Ni8As2P (C2/m), +0.8% biaxial strain in the (001) plane by DFT-PBEsol → D(E) averaged from about 0.4 eV below to about 0.4 eV above E_F 0.565 states/eV per atom, E_strain 1.004 meV per atom, mean biaxial stress (tension positive) 1.754 GPa
hexagonal AgP2Sr2Zn (P-6m2) by DFT-HSE06 → D(E) averaged from about 0.2 eV below to about 0.2 eV above E_F 0.445 states/eV per atom
alpha-Cr, NSP calculation by DFT-r2SCAN → density 7.63 g/cm³, atomization energy per atom 3.23 eV/atom, density of states at the Fermi level 0.585 per eV per atom [expt.: Cr (Im-3m): density = 7200 kg/m³ (at STP); Cr (bcc, Im-3m): cohesive energy = 95 kcal/mol (heat of sublimation)]
orthorhombic In3SnSr4 (Pmm2) by DFT-r2SCAN → elastic stiffness constant C44 14.8 GPa, elastic stiffness constant C55 25.5 GPa, elastic stiffness constant C66 30.0 GPa
rhombohedral Ge2I2Te (R-3m) by r²SCAN+rVV10 shifted to the HSE06 gap → ordinary refractive index at 589 nm 5.35, refractive index along the c axis at 589 nm 4.60
triclinic F4N2Ta (P-1), +1.5% [001] uniaxial strain by rVV10 → longest N bond length in the first coordination shell 1.104 angstrom, average strain perpendicular to the loading direction -0.173 %
tetragonal Fe2RaSe4 (I4/m), T/K = 600 by r²SCAN+rVV10 → κ_lat 0.67 W/m-K, lattice thermal conductivity without isotope scattering 0.67 W/m-K, phonon thermal conductivity κ_ph in grains of size 100 nm 0.61 W/m-K, phonon thermal diffusivity 0.42 mm²/s, C_V/V 1.58 MJ/(m³ K), heat-capacity-weighted anharmonic linewidth (% of frequency) 7.6
tetragonal BeSe2Zn (I-42d) by DFT (LDA) → formation energy per atom -0.73 eV/atom
monoclinic GeNi3S4 (111) surface (C2), 2 Ni termination above Ge, from the bulk band edges by DFT-HSE06 → VBM depth below vacuum 5.46 eV
BaMn3Ti18O38 (R-3) by r²SCAN+U → average volume per atom 11.0 Å3/atom [expt.: volume = 10.95 Å³/atom (diffraction)]
Ti1.25Sc3.75Ge4 (Pnma), substitutionally disordered alloy by DFT-r2SCAN (remark: The cell didn't keep the structure that is given, since it was strained by 7%, so its values are those of a distorted form) → mean absolute spin magnetic moment within Ti atomic spheres 0.43 Bohr magnetons
orthorhombic La3Ru (Cmcm) by DFT-r2SCAN → DOS(E_F) 1.18 per eV per atom